DFT results

In experiments on CeO2 (Fm-3m), the bulk modulus is 204 GPa (fluorite, 300 K). PET-OMat, Reuss's bound at 300 K, on a structure that the potential relaxed and DFT didn't predicts that ceria (CeO2) (space group Fm-3m) has a bulk modulus of 165 GPa.
HSE06 gives arsenic at the nitrogen position complexed with a gallium monovacancy in wurtzite GaN (remark: As_N–v_Ga(0) can rearrange into a lower defect; As_N–v_Ga can rearrange into a lower defect) a transition level above valence band (0/-1) of 2.13 eV and a transition level below conduction band (0/-1) of 1.06 eV.
r²SCAN predicts that Ta2PtC (space group R-3m) has a nearest neighbours (Ta–C) of 2.17 Å and a nearest neighbours (Ta–Pt) of 2.84 Å.
r²SCAN+rVV10 gives CaSn2O3 (calcium tin oxide) (space group Pnma) (evaluated at temperature T = 300 K) a median speed (heat carriers along the best direction) of 1.8 km/s and a median lifetime (heat carriers along the best direction) of 19 ps.
r²SCAN+rVV10 predicts that PuC10O2N2H10Cl4 (space group P-1) has a field gradient Vzz (N) of 1.50 ×10²¹ V/m², a field gradient's asymmetry (N) of 0.41, a quadrupole coupling size (N) of 0.743 MHz, a highest NQR line (N) of 0.633 MHz, a field gradient Vzz (O) of 2.38 ×10²¹ V/m² and a field gradient's asymmetry (O) of 0.09.
LDA gives ScY6GaN8 (scandium yttrium gallium nitride) (space group P3m1) (same cell size and shape as ScIn6GaN8) a mean electron mass of 0.37 m_e.
r²SCAN+rVV10 predicts that Rb3OCl (space group Pnma) has an electron mass (along a) of 0.39 m_e, an electron mass (along c) of 0.40 m_e and an electron mass (along b) of 0.40 m_e.
r²SCAN with HSE06 band edges predicts that a hydrogen monovacancy in Sr(OH)2 (space group Pnma) (Wyckoff position 4c at (0.41, 0.25, 0.19)) has an emission width at 300 K (electron capture at charge 0) of 0.75 eV.
r²SCAN gives the (10-10) surface of LaRu3Si2 (space group P6/mmm) (ending in Si over 2 Ru and, on the other side, ending in LaRu over Si) a mean surface energy of 2.20 J/m² and a mean tensile surface stress averaged over directions of 0.7 N/m.
HSE06 gives phosphorus at the silicon position complexed with phosphorus at the silicon position in 4H-SiC a net spin moment (charge +2) of 0 μB, a net spin moment (charge +1) of 1 μB and a net spin moment (charge 0) of 0 μB.
r²SCAN+U+rVV10 predicts that CuFe2GeC2O4F12 (space group C2/c) has a shear modulus of 27 GPa and a Young's modulus of 69 GPa.
r²SCAN predicts that RhCuGa2 (space group I-4m2) has a lowest optical phonon at the zone centre (negative if imaginary) of 89.68 cm⁻¹.
r²SCAN+rVV10 gives Mg7S2Se3Te2 (space group R3m) a hole mass (harmonic mean over directions) of 0.519 m_e.
r²SCAN+rVV10 gives Cs2TcBr6 (cesium technetium bromide) (space group Fm-3m) a mean field temperature of 16 K, a Curie Weiss temperature of -47 K, a magnon bandwidth of 5.4 meV and a fastest magnon speed of 4.3 km/s.
r²SCAN gives LaThN2 (lanthanum thorium nitride) (space group R-3m) a colour CIELAB (L*) of 34, a colour CIELAB (a*) of 13, a colour CIELAB (b*) of -24 and a colour CIELAB (C*) of 27.
r²SCAN gives YMnRhGe2 (yttrium manganese rhodium germanide) (space group I-4m2) a plasma frequency of 2.36 eV, a rms Fermi velocity of 3.26 ×10⁵ m/s, a resistivity times mean free path of 31.0 ×10⁻¹⁶ Ω m², a lowest plasma frequency of 2.27 eV, a highest plasma frequency of 2.55 eV and a resistivity times mean free path along best axis of 25.6 ×10⁻¹⁶ Ω m².